| formula | space group | system | functional | result | measured |
|---|---|---|---|---|---|
| tetragonal TaSiAs | P4/nmm, No. 129 | - | DFT-r2SCAN | mean atomic volume 16.1 Å^3/atom | volume 16.03 Å³/atom (diffraction) |
| monoclinic Tl<sub>2</sub>RbIF<sub>2</sub> | P2<sub>1</sub>/m, No. 11 | - | r2SCAN+rVV10 | energy above the convex hull 4 meV per atom; cohesive energy (E<sub>coh</sub>) 3.30 eV/atom; mass density 6.45 g/cm^3; formation enthalpy with spin-orbit coupling -1.783 eV/atom | - |
| tetragonal Bi<sub>2</sub>Rh<sub>2</sub>Ba | I4/mmm, No. 139 | - | r2SCAN+rVV10 | calculated band-gap energy (incl. SOC) 0.00 eV | - |
| monoclinic CuTi<sub>2</sub>O<sub>10</sub>P<sub>2</sub> | P2<sub>1</sub>/c, No. 14 | - | DFT-r2SCAN | shortest P–O bond length 1.52 Å; shortest Ti–O bond length 1.74 Å; shortest Cu–O bond length 1.93 Å | - |
| orthorhombic BiBa<sub>2</sub>Te | Cmcm, No. 63 | - | r2SCAN+rVV10 | electronic density of states N(E<sub>F</sub>) with SO coupling 0.31 per eV per atom | - |
| rhombohedral CdHgS<sub>2</sub> | R3m, No. 160 | 300 K | r2SCAN+rVV10 | lattice thermal conductivity along the a axis 1.4 W/(m·K); b-direction phonon thermal conductivity k<sub>ph</sub> 1.4 W/(m·K); c-axis lattice thermal conductivity 0.87 W/(m·K) | - |
| MgInGaSe4 | I-4 | - | r2SCAN and r2SCAN+rVV10 | ordinary refractive index 2.449; refractive index for light polarized along the c axis 2.493 | - |
| monoclinic CaSeO<sub>4</sub>·2H<sub>2</sub>O | C2/c, No. 15 | - | r2SCAN+rVV10 | number of 1s electrons per hydrogen atom in filled states 0.4; normalized first moment of the occupied H 1s projected density of states about the VBM -5.97 eV; number of 4p electrons per selenium atom in filled states 1.4; normalized first moment of the occupied Se 4p projected density of states about the VBM -4.90 eV; number of 2p electrons per oxygen atom in filled states 5.0; normalized first moment of the occupied O 2p projected density of states about the VBM -2.10 eV | - |